Calculated properties

Q: What does r2SCAN meta-GGA give for cubic Laves phase YRh$_2$?
A: The volume is 17.6 Å³/atom.
When it is measured, the volume is 17.29 Å³/atom (diffraction).

Task: estimate the r2SCAN meta-GGA result for InIr4Se8 (space group F-43m).
Answer: nearest neighbours (Ir–Se) 2.47 Å and nearest neighbours (In–Se) 2.62 Å

Task: estimate the r2SCAN+U+rVV10 result for MnAl$_2$Br$_2$Cl$_6$ (space group C2/m).
Answer: elastic constant (C44) 2.2 GPa, elastic constant (C55) 5.2 GPa, elastic constant (C66) 5.5 GPa, elastic constant (C15) -2.6 GPa, elastic constant (C25) 0.0 GPa and elastic constant (C35) -0.1 GPa

Q: What does r2SCAN meta-GGA give for NiIrSn$_2$ (space group P$\bar{3}$m1)?
A: The plasma frequency is 6.65 eV, the rms Fermi velocity is 8.58 ×10⁵ m/s, the resistivity times mean free path is 9.73 ×10⁻¹⁶ Ω m², the lowest plasma frequency is 5.09 eV, the highest plasma frequency is 7.31 eV and the resistivity times mean free path along best axis is 8.19 ×10⁻¹⁶ Ω m².

Q: What does r2SCAN meta-GGA give for Tl$_3$MnCr$_2$S$_6$ (space group C2/m)?
A: The resistivity times mean free path along worst axis is 70.9 ×10⁻¹⁶ Ω m² and the spin polarisation of current is 98 %.

Task: estimate the r2SCAN with HSE06 band edges result for the point defect $\mathrm{Pb_{i}}$ in pre-perovskite PbTiO$_3$ (remark: further charges may be stable).
Answer: transition level above valence band (+2/+1) 2.22 eV, transition level below conduction band (+2/+1) 1.29 eV, transition level above valence band (+1/0) 2.71 eV and transition level below conduction band (+1/0) 0.81 eV

Task: estimate the r2SCAN+U+rVV10 and HSE06 result for CsNiI$_3$ (space group P6$_3$/mmc).
Answer: static dielectric constant 7.9

Task: estimate the r2SCAN+U result for CsBa$_2$NpO$_5$ (space group Immm).
Answer: calculated least direct gap 1.94 eV and calculated band gap with spin-orbit coupling 1.67 eV

Q: What does r2SCAN meta-GGA give for BaCdAs2O7 (space group P-1) (at 300 K)?
A: The median free path (heat carriers) is 12 nm, the median speed (heat carriers) is 2.0 km/s and the median lifetime (heat carriers) is 5.1 ps.

Q: What does r2SCAN meta-GGA give for Ni$_2$Cu$_3$Al$_3$ (space group P$\bar{6}$2m)?
A: The volume is 12.3 Å³/atom.

Task: estimate the r2SCAN+rVV10 result for non-crystalline As$_{15}$S$_{85}$ (remark: a learned potential made the glass; this method failed its lab check; its conductivities tend to be low).
Answer: Allen-Feldman thermal conductivity (100 K) 0.136 W/(m K), Allen-Feldman thermal conductivity (150 K) 0.144 W/(m K), Allen-Feldman thermal conductivity (200 K) 0.148 W/(m K), Allen-Feldman thermal conductivity (250 K) 0.150 W/(m K), Allen-Feldman thermal conductivity (400 K) 0.152 W/(m K) and Allen-Feldman thermal conductivity (500 K) 0.153 W/(m K)

Q: What does r2SCAN + SOC give for Ti$_2$VCo (space group P4/mmm)?
A: The orbital moments (spins along c, Ti) is -0.006 μB, the orbital moments (spins along c, V) is -0.019 μB, the orbital moments (spins along c, Co) is 0.040 μB, the orbital moments (spins along a, Ti) is -0.005 μB, the orbital moments (spins along a, V) is -0.019 μB and the orbital moments (spins along a, Co) is 0.038 μB.

Task: estimate the r2SCAN meta-GGA result for Pm2O3 (space group P-3m1) (remark: 4f levels left out).
Answer: calculated least direct gap 4.74 eV

Q: What does r2SCAN meta-GGA give for SrCo$_2$SbN (space group Cmcm)?
A: The elastic constant (C11) is 121 GPa, the elastic constant (C12) is 12.1 GPa, the elastic constant (C13) is 54.3 GPa, the elastic constant (C22) is 124 GPa, the elastic constant (C23) is 35.8 GPa and the elastic constant (C33) is 148 GPa.

Q: What does r2SCAN meta-GGA give for CaRh6Sn3Si (space group P-6m2)?
A: The field gradient Vzz (Si) is 0.82 ×10²¹ V/m² and the field gradient's asymmetry (Si) is 0.00.

Q: What does r2SCAN+rVV10 give for PtSn(NH$_3$)$_4$Cl$_6$ (space group Cmce)?
A: The electron effective mass is 1.00 m_e.

Q: What does r2SCAN meta-GGA give for the (100) surface plane of YCo$_2$In (space group Pmma) (outermost layer a half-occupied layer of Co, subsurface YCoIn)?
A: The outer atoms move out from slab middle (Co) is -0.20 Å.

Task: estimate the HSE06 hybrid DFT result for Ag3SeF8 (space group C222).
Answer: sizes of the largest moments within atomic spheres (Ag) 0.48 μB and sizes of the largest moments within atomic spheres (F) 0.13 μB

Task: estimate the r2SCAN+rVV10 result for Rb$_4$LaCe$_3$S$_8$ (space group R$\bar{3}$m) (at 600 K).
Answer: lattice thermal conductivity (a) 1.9 W/(m K), lattice thermal conductivity (b) 1.9 W/(m K) and lattice thermal conductivity (c) 1.3 W/(m K)

Task: estimate the r2SCAN meta-GGA result for BaIr$_2$Ga$_2$B (space group P4/mmm) (remark: metallic, and in good metals electrons carry most of the heat).
Answer: bulk over shear modulus 2.29, longitudinal sound speed 3.84 km/s, transverse sound speed 2.02 km/s, mean sound speed 2.25 km/s, Debye temperature 255 K and minimum lattice thermal conductivity 0.63 W/(m K)

Task: estimate the r2SCAN meta-GGA result for HfAlB4 (space group Immm).
Answer: resistivity times mean free path along worst axis 18.9 ×10⁻¹⁶ Ω m²

Q: What does r2SCAN meta-GGA give for Ti2PdAl (space group Cmmm)?
A: The quadrupole coupling size (Pd) is 60.4 MHz, the highest NQR line (Pd) is 17.1 MHz, the field gradient Vzz (Al) is -2.40 ×10²¹ V/m², the field gradient's asymmetry (Al) is 0.17, the quadrupole coupling size (Al) is 8.52 MHz and the highest NQR line (Al) is 2.54 MHz.

Q: What does the RPA on a reaction (on r2SCAN's orbitals) give for Mg2FeH6 (space group Fm-3m)?
A: The energy to give off H2 by the RPA is 0.85 eV per molecule.

Task: estimate the r2SCAN meta-GGA result for Cu2NiSnSe4 (space group P1).
Answer: electrons per atom (filled shells, Cu 3d) 9.7, band centre from the valence band top (filled shells, Cu 3d) -2.11 eV, electrons per atom (filled shells, Ni 3d) 8.6, band centre from the valence band top (filled shells, Ni 3d) -2.58 eV, electrons per atom (filled shells, Sn 5s) 1.4 and band centre from the valence band top (filled shells, Sn 5s) -8.27 eV

Task: estimate the HSE06 hybrid DFT result for BaPt$_5$Ge$_3$ (space group Cmcm).
Answer: calculated band gap 0.00 eV

Task: estimate the r2SCAN meta-GGA result for Bi$_4$ZnO$_9$ (space group P2/c).
Answer: energy above hull 64 meV/atom, cohesive energy 3.70 eV/atom, density 8.61 g/cm³ and formation energy with spin-orbit coupling -0.977 eV/atom

Task: estimate the r2SCAN+rVV10 result for AuSn (0001) on SrO (100) (remark: this method failed a lab check: work of separation).
Answer: work of separation 0.903 J/m²

Q: What does r2SCAN meta-GGA give for the (010) surface plane of LiAuS (space group Fddd)?
A: The surface energy is 0.47 J/m2.

Task: estimate the r2SCAN meta-GGA result for TaMoFe$_4$ (space group F$\bar{4}$3m).
Answer: elastic constant (C11) 342 GPa, elastic constant (C12) 135 GPa and elastic constant (C44) 120 GPa

Task: estimate the LAK result for SnGeBi4Te8 (space group Cm) (remark: doubtful: it includes the strain energy of another functional's geometry).
Answer: formation energy -0.10 eV/atom

Q: What does r2SCAN meta-GGA give for Ti$_3$Ge$_2$ (space group P4/mbm)?
A: The bulk modulus is 138 GPa.

Task: estimate the HSE06 hybrid DFT result for CdPt$_5$As (space group P4/mmm).
Answer: density of states within about 0.2 eV of the Fermi level 0.345 states/eV per atom